Calculated properties

CdGaAsS (space group No. 160) / PET-OMAD-S (machine-learned potential) / entropy S at T = 298.15 K 139.04 J/(mol K)
Pt₂Pd₂Zn (space group No. 71) / PBEsol+DMFT / Sommerfeld coefficient γ 10.440 mJ/(mol K²)
NiAg4Sn (space group C2/m), on the lattice of PdAg4Sn / PBEsol+DMFT / Sommerfeld coefficient γ 8.892 mJ/(mol K²)
Ru₂AuAl₃ (space group No. 65) / PBEsol+DMFT / Sommerfeld coefficient γ 2.736 mJ/(mol K²)
perovskite-type SmRh₃B / r²SCAN / energy above hull (E_hull) 0.0 meV atom⁻¹ / N(E_F) 0.57 per eV per atom / bare electronic specific heat coefficient γ 6.70 mJ/(mol K²) / D_calc 10.5 g cm⁻³ / non-4f contribution to the total magnetic moment 0.58 μB per formula unit
B2 NiAl / r²SCAN / C_V,m at 50 K 7.0 J/(mol K) / C_V,m at 100 K 22.2 J/(mol K) / C_V,m at 200 K 38.6 J/(mol K) / C_V,m at 298 K 44.2 J/(mol K) / C_V,m at 600 K 48.4 J/(mol K) / C_V,m at 1000 K 49.4 J/(mol K) [expt.: heat capacity 45.9 J/(mol K) (300 K)]
Cr₃Hf₂Ta₃C₈ (space group No. 10), uniaxial strain ε = +3% along [001] / PBEsol+DMFT / Sommerfeld coefficient γ 69.44 mJ/(mol K²)
Pd5Au2Te (space group I4/mmm), (100) surface, 4.1 Å film / PBEsol+DMFT / Sommerfeld coefficient γ 8.624 mJ/(mol K²)
SrMg₂In (space group No. 129) / r²SCAN / energy above hull (E_hull) 79 meV atom⁻¹ / E_coh 2.15 eV per atom / N(E_F) 0.48 per eV per atom / bare electronic specific heat coefficient γ 4.52 mJ/(mol K²) / D_calc 3.47 g cm⁻³
Mg₃PdAu₂Ga₃ (space group No. 189) / r²SCAN / energy above hull (E_hull) 0.0 meV atom⁻¹ / E_coh 3.25 eV per atom / N(E_F) 0.34 per eV per atom / bare electronic specific heat coefficient γ 7.20 mJ/(mol K²) / D_calc 8.43 g cm⁻³ / energy of formation including the spin-orbit interaction -0.529 eV per atom
Co-substituted AuPb₂ (2 of 8 Au sites) / r²SCAN (remark: it fails the test of stability) / relative volume change upon formation from the pure elements -2.36 % / formation energy (E_form) 0.0273 eV/atom / E(compound) − E(competing phases) 0.089 eV/atom
Ta₂WMn (001) (space group No. 51), 8.8 Å slab / PBEsol+DMFT / Sommerfeld coefficient γ 8.944 mJ/(mol K²)
HfNbSi2As2 (space group P4mm) / r²SCAN / energy above hull (E_hull) 11 meV atom⁻¹ / E_coh 5.34 eV per atom / N(E_F) 0.25 per eV per atom / bare electronic specific heat coefficient γ 3.54 mJ/(mol K²) / D_calc 7.82 g cm⁻³ / energy of formation including the spin-orbit interaction -0.695 eV per atom
Mg₂Ir₅GaB₂ (space group No. 127) / r²SCAN / energy above hull (E_hull) 0.0 meV atom⁻¹ / E_coh 6.01 eV per atom / N(E_F) 0.22 per eV per atom / bare electronic specific heat coefficient γ 5.3 mJ/(mol K²) / D_calc 14.15 g cm⁻³ / energy of formation including the spin-orbit interaction -0.562 eV per atom
ScMg₂Hf (space group No. 99) / r²SCAN / energy above hull (E_hull) 0.0 meV atom⁻¹ / E_coh 3.49 eV per atom / N(E_F) 0.37 per eV per atom / bare electronic specific heat coefficient γ 3.48 mJ/(mol K²) / D_calc 4.97 g cm⁻³ / energy of formation including the spin-orbit interaction -0.033 eV per atom
Mg₃NiPd₁₂ (space group No. 123) / r²SCAN / energy above hull (E_hull) 27 meV atom⁻¹ / E_coh 4.02 eV per atom / N(E_F) 0.99 per eV per atom / bare electronic specific heat coefficient γ 37.4 mJ/(mol K²) / D_calc 9.82 g cm⁻³